Computed values

calcite CaCO3 in R-3c, at 10 GPa by r²SCAN+rVV10 -> cell volume per atom 11.0 Å^3/atom [measured: CaCO3 (R-3c) at ambient pressure: volume 12.25 Å³/atom (diffraction)]
GeBiSbSe4 in R3m, rhombohedral, freestanding sheet, 1L by rev-vdW-DF2 -> cleavage energy 0.37 J m-2
TaCuGeSi in P4/nmm, tetragonal by r2SCAN -> formation energy from the elements -0.27 eV/atom
RbRu2O4F3 in C2, monoclinic by r²SCAN+rVV10 -> formation energy from the elements -1.68 eV/atom
anatase HfO2 (110) surface, 7.1 Å thick by LDA -> valence band maximum below the vacuum level 6.29 eV
Rb5TaCu2P4 in Pc by r2SCAN -> formation energy from the elements -0.48 eV/atom
Sc2GaN3 in I4/mmm, tetragonal by PBEsol (remark: without LO-TO splitting) -> top zone-centre optical mode 647 cm^-1
CrRuO4 in Cmmm, orthorhombic by r²SCAN+U -> maximum atomic magnetic moment μ_max 2.11 μB, saturation magnetization 0.03 T, magnitude of the spin polarization at the Fermi level 57 %
Mo3Ni in Pm-3m, cubic by LDA -> lowest zone-center optical phonon frequency (negative if imaginary) 193.8 cm^-1
GaO in P6_3/mmc, hexagonal by r²SCAN+rVV10 -> rigidity modulus 28.9 GPa, Young's modulus E 76 GPa
CsAgF2 in I4/mcm by r²SCAN+rVV10 -> compression modulus 31 GPa
LaOSe in Cmce, orthorhombic by r²SCAN+rVV10 -> formation energy from the elements -2.87 eV/atom
PdTa2S6 in C2/m by PET-MAD, harmonic (on a structure that the potential relaxed and DFT didn't) -> lowest Γ-point optical phonon frequency from a machine-learned potential (negative if imaginary) 62 cm^-1, highest Γ-point phonon frequency without LO-TO splitting (machine-learning potential) 385 cm^-1, minimum phonon frequency over cell-doubling q-points with a machine-learned interatomic potential (negative values denote imaginary frequencies) 6 cm^-1, MLIP minimum phonon frequency ω_min (negative if imaginary, otherwise 0) 0 cm^-1, maximum phonon frequency (machine-learning potential) 388 cm^-1, MLIP-predicted mean phonon wavenumber 231 cm^-1
B20 CoGe by r2SCAN -> rms Fermi velocity 1.39 10⁵ m/s
RbNb(PO4)2 in R-3, rhombohedral, temperature: 300 by Boltzmann equation in r²SCAN -> average κ_L (r2SCAN, 300 K) 1.3 W m⁻¹ K⁻¹, lattice thermal conductivity along the least conductive direction at 300 K (BTE, r2SCAN) 0.57 W m⁻¹ K⁻¹, ratio of largest to smallest principal lattice thermal conductivity at 300 K from the phonon Boltzmann equation at the r²SCAN level 2.93, average frequency-normalised phonon linewidth at 300 K (Boltzmann transport, r2SCAN) 4.6 %, wave-like tunneling fraction of the lattice thermal conductivity at 300 K from the Boltzmann transport equation with r2SCAN 22 %
CoGa2Te4 in I-4, double counting: following, kelvin: 600 by PBEsol+DMFT at 600 K -> proportion of states on the magnetic ions at that gap's poorer edge 26 %
CsNaRhH5 in Ama2, orthorhombic by r2SCAN -> calculated density 3.04 g/cm3, E_coh 2.69 eV/atom
InTe in Fm-3m, cubic, P = 4 GPa by PBE -> DOS within ~0.2 eV of E_F 0.419 states/eV per atom, Fermi velocity averaged over the Fermi surface 10.85 10⁵ m/s
CaFe11O16 in C222 by r²SCAN+U -> calculated density 4.79 g/cm3
ordered Nb0.5Ta0.5Ru in Fm-3m, cubic by PBEsol -> DOS within ~0.2 eV of E_F 1.565 states/eV per atom, Fermi velocity averaged over the Fermi surface 3.010 10⁵ m/s
LiMnO2 in Cm, monoclinic by r²SCAN+U+rVV10 -> calculated density 4.21 g/cm3, energy relative to competing phases 32 meV atom⁻¹ [measured: LiMnO2 (orthorhombic, Pmmn): density 4.2 g/cm³]
sphalerite ZnTe, (001)-plane biaxial strain: +1.6% by SevenNet-l3i5 (machine-learned potential) -> strain energy 2.262 meV atom⁻¹, mean biaxial stress (tension positive) 0.764 GPa
CrVO4 in Pnc2, orthorhombic by r²SCAN+U -> cell volume per atom 9.8 Å^3/atom [measured: CrVO4 (Cmcm): volume 11.38 Å³/atom (diffraction)]
Na2Mn(SO4)F2 in C2/m, monoclinic by r2SCAN -> magnetic moment per atom 0.00 μB/atom
body-centered cubic Mo, (001)-plane biaxial strain: -0.75% by PET-OMat-S (machine-learned potential) -> cell volume per atom 15.6 Å^3/atom [measured: unstrained Mo (Im-3m): volume 15.58 Å³/atom (diffraction)]
Cu4PS in P4/mmm, tetragonal by a learned potential, quasi-harmonic to first order, on a structure that the potential relaxed and DFT didn't -> mean linear thermal expansivity at 300 K calculated with a machine-learned force field (MLFF) 17.9 ×10⁻⁶ K⁻¹, average Grüneisen parameter at 300 K from a machine-learning potential 2.06, thermal pressure coefficient at 300 K from a machine-learning potential 5.70 MPa/K, linear thermal expansion coefficient along the a axis at 300 K from a machine-learning potential 21.8 ×10⁻⁶ K⁻¹, coefficient of thermal expansion in the b direction at 300 K calculated with a machine learning interatomic potential 21.8 ×10⁻⁶ K⁻¹, linear thermal expansion coefficient α_c at 300 K calculated with a machine learning interatomic potential 10.0 ×10⁻⁶ K⁻¹
MgCoRh2 in Fm-3m, cubic by r2SCAN -> formation energy from the elements -0.21 eV/atom
NiCu3Be4 in Im-3m, cubic by r2SCAN -> spectral bandwidth of optical hyperbolicity 0.00 eV, chroma C* 9, CIE L* 87, CIE a* 6, b* value 7, minimum plasma energy over polarizations 8.36 eV
TaAgS2 in P6_3mc, hexagonal by vdW-DF-cx -> formation energy from the elements -0.97 eV/atom
NbWMo2 in Fm-3m, cubic by LDA -> cell volume per atom 15.6 Å^3/atom
Li3Fe(PO4)2 in C2/m, monoclinic by r²SCAN+U -> calculated density 3.28 g/cm3, energy relative to competing phases 14 meV atom⁻¹
Cs3Co2Fe3O10 in P2_12_12, orthorhombic by r²SCAN+U -> cell volume per atom 20.8 Å^3/atom